Simulation summary

Q: What does GGA-PBEsol give for B2 YCu?
A: The directionally averaged linear coefficient of thermal expansion (CTE) at room temperature is 12.80 10⁻⁶/K, the macroscopic Grüneisen parameter at room temperature is 1.460, the Cp at room temperature is 50.34 J/(mol K) and the absolute entropy at 298.15 K is 86.04 J/(mol K).

Task: estimate the GGA-PBEsol result for scheelite-type BaMoO4 (I41/a).
Answer: directionally averaged linear coefficient of thermal expansion (CTE) at room temperature 12.44 10⁻⁶/K, macroscopic Grüneisen parameter at room temperature 1.194, Cp at room temperature 118.20 J/(mol K) and absolute entropy at 298.15 K 151.02 J/(mol K)
As measured, it has a linear thermal expansion coefficient of 8.53 10⁻⁶/K (powder, 298 to 1273 K, high-temperature X-ray diffraction), a heat capacity of 114.7 J/(mol K) (298 K) and a standard entropy of 33 cal/(mol K) (298 K).

Task: estimate the GGA-PBEsol result for cubic Ge1 Li2 Zn1 (F-43m).
Answer: lowest optical phonon frequency at Γ (imaginary shown as negative) 169.9 1/cm, directionally averaged linear coefficient of thermal expansion (CTE) at room temperature 23.97 10⁻⁶/K, macroscopic Grüneisen parameter at room temperature 1.508, Cp at room temperature 91.56 J/(mol K) and absolute entropy at 298.15 K 110.04 J/(mol K)

Q: What does GGA-PBEsol give for orthorhombic O1 Zn1 (Cmc2_1)?
A: The directionally averaged linear coefficient of thermal expansion (CTE) at room temperature is 3.116 10⁻⁶/K, the macroscopic Grüneisen parameter at room temperature is 0.482, the Cp at room temperature is 40.30 J/(mol K) and the absolute entropy at 298.15 K is 45.34 J/(mol K).
Experiment gives O1 Zn1 (P63mc) a linear thermal expansion coefficient of 4 10⁻⁶/K (average coefficient), a Grüneisen parameter of 0.81 and a standard entropy of 43.64 J/(mol K) (single crystal, 298.15 K, calorimetry). Experiment gives O1 Zn1 (zincite, P63mc) a heat capacity of 40.25 J/(mol K) (298 K).

Task: estimate the PET-OMAD-S (machine-learned potential) result for tetragonal Al1 In2 P3 (I-4m2).
Answer: lowest optical phonon frequency at Γ (imaginary shown as negative) 63.63 1/cm, directionally averaged linear coefficient of thermal expansion (CTE) at room temperature 3.766 10⁻⁶/K, macroscopic Grüneisen parameter at room temperature 0.518, Cp at room temperature 132.54 J/(mol K) and absolute entropy at 298.15 K 172.92 J/(mol K)

Q: What does GGA-PBEsol give for rock-salt BaSe (under an applied pressure of 6 GPa)?
A: The macroscopic Grüneisen parameter at room temperature is 1.128, the Cp at room temperature is 48.92 J/(mol K) and the absolute entropy at 298.15 K is 84.24 J/(mol K).
When BaSe (Fm-3m) at ambient pressure is measured, the standard entropy is 89.6 J/(mol K) (298 K).

Q: What does PBEsol, quasi-harmonic to first order, at constant pressure, with the electrons' part, if any give for cubic La1 Rh1 (Pm-3m)?
A: The molar heat capacity Cp at room temperature using the PBEsol functional is 51.0 J/(mol K).

Q: What does a learned potential, harmonic, on a structure that the potential relaxed and DFT didn't give for BiAlB2O6 (C2)?
A: The MLIP ratio of the top to the bottom of the first phonon gap (1 if gapless) is 1.24, the vibrational zero-point energy calculated with a machine learning force field is 102.0 meV/atom and the vibrational entropy at 298 K from a machine-learning potential is 173 J/(mol K).

Task: estimate the PET-MAD, harmonic, on a structure that the potential relaxed and DFT didn't result for monoclinic I5 In1 Si1 (C2/c).
Answer: MLIP ratio of the top to the bottom of the first phonon gap (1 if gapless) 1.21, vibrational zero-point energy calculated with a machine learning force field 20.3 meV/atom and vibrational entropy at 298 K from a machine-learning potential 385.0 J/(mol K)

Task: estimate the PBEsol, harmonic result for tetragonal Ba2 Dy1 O6 Ta1 (I4/m).
Answer: upper bound over lower bound of the lowest phononic bandgap from DFT-PBEsol (taken as 1 without a gap) 1.23, ZPE (PBEsol) 50.4 meV/atom and phonon entropy at 298 K calculated with the PBEsol functional 274 J/(mol K)

Task: estimate the PET-OMAD-S (machine-learned potential) result for antiperovskite Sc3BIn.
Answer: lowest optical phonon frequency at Γ (imaginary shown as negative) 108.2 1/cm, directionally averaged linear coefficient of thermal expansion (CTE) at room temperature 6.307 10⁻⁶/K, macroscopic Grüneisen parameter at room temperature 0.760, Cp at room temperature 112.70 J/(mol K) and absolute entropy at 298.15 K 157.70 J/(mol K)

Q: What does GGA-PBEsol give for fcc Pb (under an applied pressure of 4 GPa)?
A: The directionally averaged linear coefficient of thermal expansion (CTE) at room temperature is 16.04 10⁻⁶/K, the macroscopic Grüneisen parameter at room temperature is 2.120, the Cp at room temperature is 25.87 J/(mol K) and the absolute entropy at 298.15 K is 58.68 J/(mol K).
Experiment gives Pb (Fm-3m) at ambient pressure a Grüneisen parameter of 2.73 (293 K, from expansion). Experiment gives Pb (fcc, Fm-3m) at ambient pressure a linear thermal expansion coefficient of 29.5 10⁻⁶/K (283 to 373 K), a heat capacity of 26.9 J/(mol K) (293 K) and a standard entropy of 64.8 J/(mol K) (298 K).

Q: What does GGA-PBEsol give for MgAgAs-type YAuPb?
A: The lowest optical phonon frequency at Γ (imaginary shown as negative) is 115.3 1/cm, the directionally averaged linear coefficient of thermal expansion (CTE) at room temperature is 11.40 10⁻⁶/K, the macroscopic Grüneisen parameter at room temperature is 1.756, the Cp at room temperature is 74.49 J/(mol K) and the absolute entropy at 298.15 K is 131.22 J/(mol K).

Q: What does r²SCAN, harmonic give for tetragonal S3 Sr1 (P-42_1m) (element: Sr)?
A: The upper bound over lower bound of the lowest forbidden phonon frequency range (DFT-r2SCAN, 1 if there is none) is 1.05, the r2SCAN-calculated energy of zero-point motion is 36.5 meV/atom, the r2SCAN vibrational entropy at 298 K is 130.0 J/(mol K), the r2SCAN harmonic phonon heat capacity at 298 K is 90.8 J/(mol K), the Sr phonon band center from r2SCAN is 95 1/cm and the r2SCAN rms vibrational amplitude of Sr per Cartesian direction at 298 K is 0.122 angstrom.

Q: What does r²SCAN, harmonic, at constant volume give for trigonal Ba1 Cs3 Sb1 Te1 (P3m1) (element: Ba)?
A: The r2SCAN harmonic phonon heat capacity at 298 K is 148.2 J/(mol K).

Task: estimate the a learned potential, harmonic, on a structure that the potential relaxed and DFT didn't result for rhombohedral Br1 O1 Y1 (R-3m).
Answer: MLIP ratio of the top to the bottom of the first phonon gap (1 if gapless) 1.16, vibrational zero-point energy calculated with a machine learning force field 45.6 meV/atom and vibrational entropy at 298 K from a machine-learning potential 81.9 J/(mol K)

Q: What does PBEsol, harmonic, at constant volume give for SnO2 (C2/m)?
A: The harmonic Cv(298 K) from PBEsol is 56.4 J/(mol K).
As measured, SnO2 (tetragonal, P42/mnm) has a heat capacity of 52.6 J/(mol K) (298 K).

Task: estimate the PBEsol, harmonic, at constant volume result for rhombohedral C3 Li2 N6 Zr1 (R-3c).
Answer: harmonic Cv(298 K) from PBEsol 203 J/(mol K)

Q: What does PBEsol, harmonic, at constant volume give for cubic Cl2 Pb1 (Fm-3m)?
A: The harmonic Cv(298 K) from PBEsol is 72.9 J/(mol K).
When Cl2 Pb1 (Pnma) is measured, the heat capacity is 18.42 cal/(mol K) (298 K).

Q: What does r²SCAN, harmonic, at constant volume give for rhombohedral Na1 O6 Sb1 Sr3 (R-3c) (element: Sb)?
A: The r2SCAN harmonic phonon heat capacity at 298 K is 227 J/(mol K).

Q: What does PBEsol, harmonic give for NaLi2P2 (I4/mmm)?
A: The upper bound over lower bound of the lowest phononic bandgap from DFT-PBEsol (taken as 1 without a gap) is 1.41, the ZPE (PBEsol) is 47.4 meV/atom, the phonon entropy at 298 K calculated with the PBEsol functional is 123.5 J/(mol K) and the harmonic Cv(298 K) from PBEsol is 108.0 J/(mol K).

Q: What does r²SCAN, harmonic, at constant volume give for antifluorite Li2Te (Fm-3m)?
A: The r2SCAN harmonic phonon heat capacity at 298 K is 67.5 J/(mol K).

Q: What does GGA-PBEsol give for BeZnS2 (P-4m2)?
A: The Cp at room temperature is 82.48 J/(mol K), the absolute entropy at 298.15 K is 89.00 J/(mol K), the long-wavelength index of refraction (isotropic average) is 2.395 and the linear birefringence (e-ray index minus o-ray index) is 0.024.

Q: What does PET-OMAD-S (machine-learned potential) give for SnSiO4 (I41/amd)?
A: The lowest optical phonon frequency at Γ (imaginary shown as negative) is 130.3 1/cm, the directionally averaged linear coefficient of thermal expansion (CTE) at room temperature is 4.333 10⁻⁶/K, the macroscopic Grüneisen parameter at room temperature is 0.971, the Cp at room temperature is 103.14 J/(mol K) and the absolute entropy at 298.15 K is 93.78 J/(mol K).